Sc6GaSb2 (P-62m)
functional: DFT-r2SCAN
G-modulus: 43.5 GPa
elastic modulus: 110 GPa
Poisson's coefficient ν: 0.26
ρ: 4.70 g/cm^3
B: 75.5 GPa
A^U: 0.04

AuGeTe (Pca2_1)
functional: r²SCAN+rVV10
G-modulus: 27 GPa
elastic modulus: 73 GPa

Ga3Ba3Si (Imm2)
functional: DFT-r2SCAN
G-modulus: 20 GPa
elastic modulus: 50 GPa

C54 niobium disilicide
functional: DFT-r2SCAN
G-modulus: 130 GPa
elastic modulus: 310 GPa
measured: NbSi2 (P6222): shear modulus = 153.2 GPa (single crystal, resonant ultrasound spectroscopy), Young's modulus = 362.8 GPa

wurtzite MgSe (P63mc)
functional: DFT-r2SCAN
G-modulus: 17 GPa
elastic modulus: 47 GPa

In2IrCo3Hf2 (Pn-3m)
functional: DFT-r2SCAN
G-modulus: 84 GPa
elastic modulus: 214 GPa

WNb3 (P4/mmm)
functional: DFT-r2SCAN
G-modulus: 32 GPa
elastic modulus: 91 GPa

Ru3Ta (P-6m2)
functional: DFT-r2SCAN
G-modulus: 60.5 GPa
elastic modulus: 169 GPa
Poisson's coefficient ν: 0.40
ρ: 13.7 g/cm^3
B: 284 GPa
A^U: 4.4

m-gallium monotelluride
functional: DFT-r2SCAN
G-modulus: 11 GPa
elastic modulus: 26 GPa

VTeSe4 (P-1)
functional: r²SCAN+rVV10
G-modulus: 13.2 GPa
elastic modulus: 33.5 GPa
Poisson's coefficient ν: 0.27
ρ: 5.48 g/cm^3
B: 21.8 GPa
A^U: 2.8

PdK2P2S6 (Pnma)
functional: r²SCAN+rVV10
G-modulus: 9.4 GPa
elastic modulus: 23.8 GPa
Poisson's coefficient ν: 0.27
ρ: 2.67 g/cm^3
B: 17.0 GPa
A^U: 0.37

Co5LaSi3 (Cmcm)
functional: DFT-r2SCAN
G-modulus: 64.0 GPa
elastic modulus: 167 GPa
Poisson's coefficient ν: 0.31
ρ: 6.80 g/cm^3
B: 144 GPa
A^U: 1.5

Zn3Pt12Fe (P4/mmm)
functional: DFT-r2SCAN
G-modulus: 80.4 GPa
elastic modulus: 217 GPa
Poisson's coefficient ν: 0.35
ρ: 18.3 g/cm^3
B: 238 GPa
A^U: 0.46

Mn2CoSiO4 (Cm)
functional: r²SCAN+U
G-modulus: 29.5 GPa
elastic modulus: 81.0 GPa
Poisson's coefficient ν: 0.37
ρ: 4.43 g/cm^3
B: 101 GPa
A^U: 1.8

Al3CuMg2 (P6_3/mmc)
functional: DFT-r2SCAN
G-modulus: 44.8 GPa
elastic modulus: 113 GPa
Poisson's coefficient ν: 0.26
ρ: 3.18 g/cm^3
B: 79.0 GPa
A^U: 0.32

K4Hf2O2F10 (C2/m)
functional: r²SCAN+rVV10
G-modulus: 23 GPa
elastic modulus: 59 GPa

chromium tritelluride (P2_1/c)
functional: r²SCAN+rVV10
G-modulus: 15.5 GPa
elastic modulus: 39.2 GPa
Poisson's coefficient ν: 0.27
ρ: 6.18 g/cm^3
B: 24.6 GPa
A^U: 3.1

BeAg2SiO4 (I-4)
functional: DFT-PBEsol
G-modulus: 39 GPa
elastic modulus: 108 GPa

Cd4Nd4Ba4OF (I-4)
functional: r²SCAN+rVV10
G-modulus: 15 GPa
elastic modulus: 38 GPa

LaCuGe (P-6m2)
functional: DFT-r2SCAN
G-modulus: 45.1 GPa
elastic modulus: 114 GPa
Poisson's coefficient ν: 0.27
ρ: 6.91 g/cm^3
B: 82.2 GPa
A^U: 0.19

C12H14O16Zn3 (P-1)
functional: r²SCAN+rVV10
G-modulus: 13.0 GPa
elastic modulus: 32.3 GPa
Poisson's coefficient ν: 0.24
ρ: 2.45 g/cm^3
B: 14.8 GPa
A^U: 7.7

Zr5Hf2Sc2 (C2/m)
functional: DFT-r2SCAN
G-modulus: 34.2 GPa
elastic modulus: 90.2 GPa
Poisson's coefficient ν: 0.32
ρ: 7.14 g/cm^3
B: 82.1 GPa
A^U: 1.1

MgGa3ZrN5 (R3m)
functional: DFT-r2SCAN
G-modulus: 94 GPa
elastic modulus: 241 GPa

Au12Pd5Sr2 (R-3m)
functional: DFT-r2SCAN
G-modulus: 32.7 GPa
elastic modulus: 90.1 GPa
Poisson's coefficient ν: 0.38
ρ: 14.1 g/cm^3
B: 123 GPa
A^U: 0.38